Computed values

Experimentally, PbBi2S4 (Pnma) has a = 11.79, b = 14.59, c = 4.1 Å (orthorhombic galenobismutite, Pnam, Pnam setting, X-ray diffraction, on the paper's own axes).
Q: What does BLYP give for galenobismutite (PbBi2S4) (remark: it relaxed far from the starting structure)?
A: The unit-cell parameter a is 12.996 Å, the unit cell dimension b is 4.151 Å and the unit-cell edge length c is 15.342 Å.

Task: estimate the r²SCAN+rVV10 result for MnNiSeS (Pmm2) (-1% uniaxial strain along [010]).
Answer: unit-cell parameter a 3.608 Å, unit cell dimension b 3.587 Å, unit-cell edge length c 5.276 Å, density ρ 5.464 g/cc, mean nearest-neighbor separation 2.206 Å and shortest center-to-vertex distance in the Ni coordination polyhedron 2.170 Å

Measurements on Ni2NbSn (Fm-3m) find a = 6.157 Å (experimental value quoted from Waki et al.).
Q: What does DFT (LDA) give for Ni2NbSn (Fm-3m)?
A: The unit-cell parameter a is 6.064 Å.

Q: What does DFT (r2SCAN) give for Ga substituting for Zn in ScHfZnIn (P4mm) (1 in 8)?
A: The unit-cell parameter a is 3.139 Å, the unit-cell edge length c is 8.067 Å, the average bond length at the dopant site (12 nearest neighbors) is 2.977 Å and the volumetric strain based on volume per atom is 0.093 %.